Computed values

compound	space group	case	theory	remark	result	experimental value
CoSbP	P2$_1$/c	-	DFT-r2SCAN	-	C11 284 GPa; C12 55.7 GPa; C13 65.7 GPa; C22 326 GPa; C23 50.7 GPa; C33 283 GPa	-
CaAgP	P6$_3$/mmc	-	DFT-r2SCAN	-	mean atomic volume 20.8 Å^3/atom	CaAgP (P-62m): volume = 19.93 Å³/atom (diffraction)
In$_3$GaSe$_4$	R3m	(0001) plane strained biaxially by -1.5%	rVV10	-	mean atomic volume 28.8 Å^3/atom	-
Sc$_5$Ir$_4$Si$_{10}$	P4/mbm	-	DFT-r2SCAN	-	shear modulus G 65.0 GPa; modulus of elasticity 171 GPa; lateral contraction ratio ν 0.31; crystallographic density D$_x$ 6.80 g/cm^3; bulk modulus of elasticity 152 GPa; universal anisotropy 0.75	-
BaLaMnS$_4$	Cmcm	-	DFT-r2SCAN	-	EFG V$_{zz}$ (Ba) -2.31 ×10²¹ V/m²; electric field gradient asymmetry η at the barium nucleus 0.06; magnitude of C$_Q$(Ba) 13.2 MHz; highest Ba NQR frequency 6.61 MHz; EFG V$_{zz}$ (La) -9.15 ×10²¹ V/m²; electric field gradient asymmetry η at the lanthanum nucleus 0.18	-
C8H10BaN4O8	P-1	-	r2SCAN+rVV10	-	average atomic basin volume of barium from Bader analysis 24.5 Å³; average atomic basin volume of carbon from Bader analysis 6.7 Å³; average atomic basin volume of oxygen from Bader analysis 16.7 Å³; average atomic basin volume of nitrogen from Bader analysis 13.3 Å³; average atomic basin volume of hydrogen from Bader analysis 2.8 Å³	-
ZrPd$_2$Cu	I4/mmm	-	DFT-r2SCAN	-	closest Pd–Cu contact distance 2.79 angstrom; closest Zr–Pd contact distance 2.79 angstrom	-
I$\bar{4}$2d CdSiAs$_2$(101)/F$\bar{4}$3m CdS(110) heterojunction	-	-	r2SCAN+rVV10 with HSE06 band edges	-	valence-band edge of the film above that of the substrate 1.16 eV; conduction-band edge of the film above that of the substrate 0.50 eV	-
Ba$_4$NpS$_6$	R$\bar{3}$c	-	r2SCAN+rVV10	-	mean atomic volume 29.6 Å^3/atom	-
Ti2Ru3As2	R3m	at 300 K	DFT-r2SCAN	-	lattice component of thermal conductivity (κ$_l$) 11 W m⁻¹ K⁻¹; phonon thermal conductivity of the isotopically pure crystal 12 W m⁻¹ K⁻¹; lattice thermal conductivity κ$_L$ for 100 nm grains 7.7 W m⁻¹ K⁻¹; thermal diffusivity of the lattice 4.4 mm²/s; C$_V$ per unit volume 2.53 MJ/(m³ K); specific-heat-weighted anharmonic phonon linewidth in percent of frequency 0.52	-
Na$_2$SnZrS$_4$	P2/m	-	DFT-r2SCAN	-	lowest Γ-point phonon frequency excluding acoustic modes (imaginary reported as negative) 67.85 cm⁻¹	-
Sc$_3$TaRu$_4$	I4/mmm	-	DFT-r2SCAN	-	electronic DOS at the Fermi energy 0.42 per eV per atom	-
P6$_3$/mcm Sc$_5$Si$_3$(10$\bar{1}$0) on top of Pm$\bar{3}$m BaNbO$_3$(110)	-	-	r2SCAN+rVV10	-	ideal work of separation (W$_{sep}$) 2.24 J/m^2; smallest cross-interface atomic separation 2.02 angstrom; contact potential difference (CPD) 0.12 eV	-
Ni(dca)2	P4$_2$/mnm	-	DFT-r2SCAN	-	DOS effective mass m$_d$* of the conduction band 1.6 mₑ; effective density of states in the conduction band at 300 K 5.1e+19 cm^-3; gap to the next-higher conduction band in the same spin channel 0.23 eV; energy separation to the opposite-spin conduction band minimum 2.30 eV; m$_h$* 2.8 mₑ; m*$_{DOS}$,h 2.2 mₑ	-
LiEu$_4$(CN$_2$)$_3$I$_3$	P6$_3$/mmc	-	DFT-r2SCAN	-	rate of change of the band gap with pressure -25.2 meV/GPa; calculated derivative of the band gap with respect to ln V 1.16 eV; calculated volume deformation potential of the minimum direct band gap 1.16 eV; d ln M/d ln V 0.01; bulk modulus of elasticity 45.9 GPa	-
BaSi(PO$_4$)$_2$	C2/m	oxygen-site nitrogen, 8j, frac. coords. 0.02 0.25 0.33	r2SCAN with HSE06 band edges	further charges may be stable	number of unpaired electrons in the 0 charge state 1; number of unpaired electrons in the -1 charge state 0.00	-
Li$_2$HgHfF$_8$	I$\bar{4}$	-	DFT-r2SCAN	-	convex hull distance ΔE$_{hull}$ 0.0 meV per atom; E$_{coh}$ 4.61 eV atom⁻¹; crystallographic density D$_x$ 6.49 g/cm^3; energy of formation including the spin-orbit interaction -3.184 eV atom⁻¹	-
Ti5PtZn4	P4/mmm	-	DFT-r2SCAN	-	shear modulus G 40.9 GPa; modulus of elasticity 111 GPa; lateral contraction ratio ν 0.36; crystallographic density D$_x$ 7.51 g/cm^3; bulk modulus of elasticity 130 GPa; universal anisotropy 9.5	-
CsKCoH$_3$	C2/m	-	DFT-r2SCAN	-	calculated E$_g$ (direct) 0.41 eV	-
Sr$_2$Pt$_7$AlP$_3$	I$\bar{4}$m2	-	DFT-r2SCAN	-	interband contribution to ε$_2$ at 3 eV 11; interband contribution to ε$_2$ at 5 eV 6.9	-
LaPtInGa$_2$ (100) surface	P4/nmm	8.8 Å thick film	optB86b-vdW	-	workfunction 4.12 eV	-
scandium monogermanide	Cmcm	shear strain of +1.5% between the [001] and [100] directions	DFT-r2SCAN	-	lowest Γ-point phonon frequency excluding acoustic modes (imaginary reported as negative) 115.5 cm⁻¹	-
YMgZn2	P63/mmc	-	DFT-r2SCAN	-	average Bader charge of Y 1.49 e; average Bader charge of Mg 1.41 e; average Bader charge of Zn -1.45 e	-
Ta$_2$Be$_{17}$	R$\bar{3}$m	-	DFT-r2SCAN	-	mean atomic volume 8.8 Å^3/atom	-
GdHI$_2$	P6$_3$/mmc	-	r2SCAN+rVV10	-	largest spin magnetic moment in an atom-centered sphere 6.89 μ_B	-
LuAuSi (0001) surface	P$\bar{6}$m2	half a layer of Lu termination above Au	DFT-r2SCAN	-	direction-averaged surface stress (tensile positive) 0.7 N/m	-
ZnAl$_2$SeS$_3$	P1	p-type carriers	r2SCAN+SOC	-	Seebeck coefficient at 600 K and a carrier concentration of 1e+18 cm⁻³ 741 uV/K; Seebeck coefficient at 600 K and a carrier concentration of 1e+19 cm⁻³ 543 uV/K; Seebeck coefficient at 600 K and a carrier concentration of 1e+20 cm⁻³ 347 uV/K; Seebeck coefficient at 600 K and a carrier concentration of 1e+21 cm⁻³ 164 uV/K	-
Ge3TeSe2	P3m1	-	HSEsol	-	magnetization M 0.00 μ_B/atom	-
Ni$_5$S$_4$	I$\bar{4}$2m	-	DFT-r2SCAN	-	fraction of daylight transmitted by a 10-nm-thick film 41 %; hyperbolic window width 0.00 eV; mean interband ε″ (800–2500 nm) 42	-
Cu2 Mg1 S1 Si1 Te3	#8	substitutional P on the Si site, growth conditions giving the lowest defect formation energy	r2SCAN+rVV10 with HSE06 band edges	-	E$_{form}$ at the VBM (q = +1) 1.35 eV; E$_{form}$ at the VBM (q = 0) 2.14 eV; E$_{form}$ at the VBM (q = -1) 3.23 eV	-
VInSbF$_6$	P3	(0001) plane strained biaxially by +2%	LDA+U	-	maximum atom-resolved spin moment 2.617 μ_B	-
CuScSnSe$_3$	Cmcm	-	DFT-r2SCAN	-	hole mass along the a-axis 0.61 mₑ; hole effective mass along [010] 1.0 mₑ; hole eff. mass (c direction) 2.3 mₑ	-